Within r²SCAN, cubic CrMoV2 (F-43m) (+3% equibiaxial strain in (001)) is found to have a lowest ω_opt(Γ) (< 0 if imaginary) of 223.3 cm-1. Within HSE, YLaAl4 (F-43m) is found to have a lowest ω_opt(Γ) (< 0 if imaginary) of 139.3 cm-1. tetragonal WCo2Si3 (P-4m2) was studied in HSE, where its lowest ω_opt(Γ) (< 0 if imaginary) equals 192.4 cm-1. monoclinic NbCuO3 (C2/m) was studied in GGA-PBEsol, where its lowest ω_opt(Γ) (< 0 if imaginary) equals 35.94 cm-1. Within HSE06+D3(BJ), rhombohedral AlTe (R-3m) is found to have a lowest ω_opt(Γ) (< 0 if imaginary) of 52.16 cm-1. FrKBr2 (R-3m) (on the lattice of FrKI2) was studied in vdW-DF2, where its lowest ω_opt(Γ) (< 0 if imaginary) equals 36.08 cm-1. cubic PtCoGe (F-43m) (using the RhPtGe cell parameters) was studied in GGA-PBEsol, where its lowest ω_opt(Γ) (< 0 if imaginary) equals 167.3 cm-1. Within GGA-PBEsol, orthorhombic ordered Ba2Si0.5Ge0.5O4 (Pmn2_1) (under 4 GPa pressure) is found to have a lowest ω_opt(Γ) (< 0 if imaginary) of 51.80 cm-1. trigonal VHf3P4 (P3m1) (using the Hf3TiP4 cell parameters) was studied in r²SCAN, where its lowest ω_opt(Γ) (< 0 if imaginary) equals 76.02 cm-1. Within GGA-PBEsol, perovskite URbO3 is found to have a lowest ω_opt(Γ) (< 0 if imaginary) of 107.3 cm-1. Within MACE-MPA-0 (machine-learned potential), hexagonal ZnBaGe (P6_3/mmc) (+0.8% equibiaxial strain in (0001)) is found to have a lowest ω_opt(Γ) (< 0 if imaginary) of 60.06 cm-1. Within r²SCAN, half-Heusler CoTiSb (F-43m) (-1% strain applied along the [110] axis) is found to have a lowest ω_opt(Γ) (< 0 if imaginary) of 235.9 cm-1, an orientation-averaged phonon thermal conductivity at 300 K of 25.48 W/(m·K) and a mean κ_lat of the monoisotopic crystal at T = 300 K of 26.21 W/(m·K). As measured, unstrained CoTiSb (F-43m) has a thermal conductivity of 19 W/(m K) (polycrystal, 295 K). TiNiZnIn (F-43m) was studied in r²SCAN, where its lowest ω_opt(Γ) (< 0 if imaginary) equals 124.7 cm-1. MgPt5 (Cmmm) was studied in EAM (force field), where its lowest ω_opt(Γ) (< 0 if imaginary) equals 85.99 cm-1. Nb5Ru (P4/mmm) (-0.8% uniaxial strain along [100]) was studied in GGA-PBEsol, where its lowest ω_opt(Γ) (< 0 if imaginary) equals 79.53 cm-1. Within r2SCAN+D4, rhombohedral KAgH2 (R3m) is found to have a lowest ω_opt(Γ) (< 0 if imaginary) of -497.5 cm-1, an average electronic part of the relative permittivity of 5.234 and a directionally averaged long-wavelength refractive index of 2.288.